DFT results

## Re<sub>3</sub>Ba<sub>5</sub>O<sub>15</sub>Cl (space group P6<sub>3</sub>cm, no. 185)
HSE results
calculated E<sub>gap</sub>: 4.12 eV

## Cr<sub>6</sub>InTl<sub>3</sub>Rb<sub>2</sub>O<sub>24</sub> (space group C2/m, no. 12)
HSE results
calculated E<sub>gap</sub>: 2.86 eV

## HgRb<sub>2</sub>O<sub>2</sub> (space group I4/mmm, no. 139)
HSE results
calculated E<sub>gap</sub>: 3.58 eV

## PbFCl-type BaHBr
HSE results
calculated E<sub>gap</sub>: 4.18 eV

## WHgBa<sub>2</sub>O<sub>6</sub> (space group I4/m, no. 87)
r²SCAN results
calculated E<sub>gap</sub>: 2.36 eV

## 3C-SiC (space group F-43m, no. 216), uniaxial [001] strain of +2%, laterally clamped
GW (G0W0 from PBE) results
calculated E<sub>gap</sub>: 2.12 eV
observed: unstrained SiC (3C, F-43m): band gap = 2.36 eV (298 K)

## zinc-blende BeS
GW (G0W0 from PBE) results
calculated E<sub>gap</sub>: 4.38 eV
observed: band gap = 5.5 eV

## TlSeO<sub>4</sub> (space group R32, no. 155)
HSE results
calculated E<sub>gap</sub>: 3.42 eV

## TbLiO<sub>2</sub> (space group C2/m, no. 12)
r²SCAN results
remark: 4f levels left out
calculated E<sub>gap</sub>: 4.91 eV

## Lu<sub>2</sub>CSe (space group R-3m, no. 166)
rev-vdW-DF2 results
calculated E<sub>gap</sub>: 0.00 eV

## Y<sub>2</sub>BaSe<sub>4</sub> (space group Pm, no. 6)
HSEsol results
calculated E<sub>gap</sub>: 2.21 eV

## Cs5H23 (space group P3), start: HSE06
GW (G0W0 from HSE06) results
calculated E<sub>gap</sub>: 5.45 eV

## MgGeN<sub>2</sub> (space group P3m1, no. 156), -3% (0001) biaxial strain
HSE results
calculated E<sub>gap</sub>: 1.76 eV
observed: MgGeN2 (Pna21): band gap = 4.28 eV (film, optical transmittance)

## PtYSb (space group F-43m, no. 216)
GGA-PBEsol results
calculated E<sub>gap</sub>: 0.36 eV
observed: band gap = 0.16 eV (high-temperature resistivity)

## AlB2-type TaB2 (space group P6/mmm)
optB86b-vdW results
calculated E<sub>gap</sub>: 0.00 eV
observed: band gap = 0 eV (metallic, no gap)

## antifluorite Li<sub>2</sub>Se, +2% (111) biaxial strain
PBE0 results
calculated E<sub>gap</sub>: 4.82 eV

## Al2AsSb (space group P-4m2), -1% biaxial strain in the (001) plane
HSE03 results
calculated E<sub>gap</sub>: 1.23 eV

## SnTiPb<sub>2</sub>O<sub>6</sub> (space group I4mm, no. 107)
GGA-PBE results
calculated E<sub>gap</sub>: 2.17 eV

## TaTl<sub>3</sub>S<sub>4</sub> (space group P-43n, no. 218)
HSE results
calculated E<sub>gap</sub>: 1.91 eV
observed: TaTl3S4 (I-43m): band gap = 2.7 eV (optical absorption edge)

## cesium magnesium bromide (space group Pm-3m, cubic)
DD-r²SCANH with spin-orbit coupling results
calculated E<sub>gap</sub>: 5.43 eV

## CaYOF3 (space group P4/nmm)
DD-RSH-CAM with spin-orbit coupling results
calculated E<sub>gap</sub>: 8.78 eV

## Sr2HfSnO6 (space group P4/mmm)
LAK results
calculated E<sub>gap</sub>: 4.20 eV

## Li<sub>2</sub>CN<sub>2</sub> (space group R-3m, no. 166)
HSE results
calculated E<sub>gap</sub>: 5.24 eV

## NaCl-type BaS
GW (G0W0 from PBE) results
calculated E<sub>gap</sub>: 3.41 eV
observed: band gap = 4.0 eV